{"compound": "tetragonal Cu2MgSnTe4", "space_group": "I-42m, tetragonal", "system": "at a temperature of 300 K", "method": "r2SCAN+rVV10", "heat-carrier mean free path (median) [nm]": 100, "median group velocity vg of the heat carriers [km/s]": 1.8, "κ-weighted median phonon relaxation time [ps]": 56}
{"compound": "CaMg2N2(0001)/CsH(100) stack", "method": "r2SCAN+rVV10 with HSE06 band edges", "valence band step from the substrate to the film [eV]": 1.45, "conduction band step from the substrate to the film [eV]": 1.54}
{"compound": "Mn2UNpO8", "space_group": "Cmmm", "method": "r2SCAN+U", "electron effective mass m* [m_e]": 3.00}
{"compound": "monoclinic Cs2Ca2P6O18·2H2O", "space_group": "P2_1/c, monoclinic", "method": "r2SCAN", "magnitude of the Ca quadrupole coupling constant [MHz]": 2.10, "highest Ca NQR frequency [MHz]": 0.437}
{"compound": "Ti3Au5", "space_group": "P4/mmm", "method": "GAM", "net spin moment [μB per atom]": 0.15}
{"compound": "monoclinic Ba2BiTaO6", "space_group": "C2/m, monoclinic", "system": "uniaxial strain ∥ [001]: +2%", "method": "HSEsol", "calculated Eg (direct) [eV]": 3.364, "observed": "Ba2BiTaO6 (R-3): band gap = 3.2 eV (film, 40 nm, optical absorption)"}
{"compound": "tetragonal KAg3Cl4", "space_group": "I-42m, tetragonal", "method": "HSE06", "calculated band gap [eV]": 2.25}
{"compound": "C14H11F6N2OP", "space_group": "P-1", "method": "HSE06", "calculated minimum direct band gap [eV]": 2.91, "calculated E_gap with SO coupling [eV]": 2.85}
{"compound": "orthorhombic Ba2Ag2S3O", "space_group": "Fmmm, orthorhombic", "method": "r2SCAN", "heat of formation [eV/atom]": -1.26}
{"compound": "monoclinic BaScTe3", "space_group": "C2/m, monoclinic", "method": "HSE06", "electron effective mass m* [m_e]": 0.52}
{"compound": "monoclinic MgAgInAl", "space_group": "Cm, monoclinic", "method": "PBEsol", "frequency of the lowest Γ-point optical mode (negative values denote imaginary frequencies) [cm⁻¹]": 94.73, "electron-phonon mass enhancement parameter λ": 0.303, "300 K electron mean free path [nm]": 17.41}
{"compound": "trigonal Ba3MnRu2O9", "space_group": "P-3m1, trigonal", "method": "r2SCAN+U", "convex hull distance ΔE_hull [meV atom⁻¹]": 0.0, "ρ_calc [g/cm^3]": 6.77}
{"compound": "monoclinic Cd4Zn2SeS3Te2", "space_group": "C2, monoclinic", "system": "(001) in-plane biaxial strain of -3%", "method": "MACE-MPA-0 (machine-learned potential)", "remark": "without LO-TO splitting", "top zone-centre optical mode [cm⁻¹]": 268}
{"compound": "tetragonal BiPtInO6", "space_group": "P4_2nm, tetragonal", "method": "r2SCAN", "density of states at the Fermi energy [per eV per atom]": 0.040}
{"compound": "TlCdZrF7", "space_group": "Cmcm", "method": "r2SCAN shifted to the HSE06 gap", "lowest photon energy with direct absorption coefficient α_dir ≥ 1 μm⁻¹ [eV]": 6.42, "calculated onset energy in excess of the band gap Eg [eV]": 0.02, "lowest photon energy with direct absorption coefficient α_dir ≥ 10 μm⁻¹ [eV]": 6.64, "optical absorption coefficient for vertical transitions at a wavelength of 589 nm [per μm]": 0.00, "ideal solar cell efficiency for a 0.5 μm thick absorber with direct absorption only [%]": 0.0}
{"compound": "monoclinic AgRh(SO4)2", "space_group": "C2/m, monoclinic", "method": "r2SCAN+SOC", "thermopower S (undoped, best-conducting direction, 900 K) [uV/K]": -366, "intrinsic S at T = 900 K along the principal axis with the second-largest σ [uV/K]": 859, "thermopower S at 900 K (undoped, direction of third-highest electrical conductivity) [uV/K]": -623}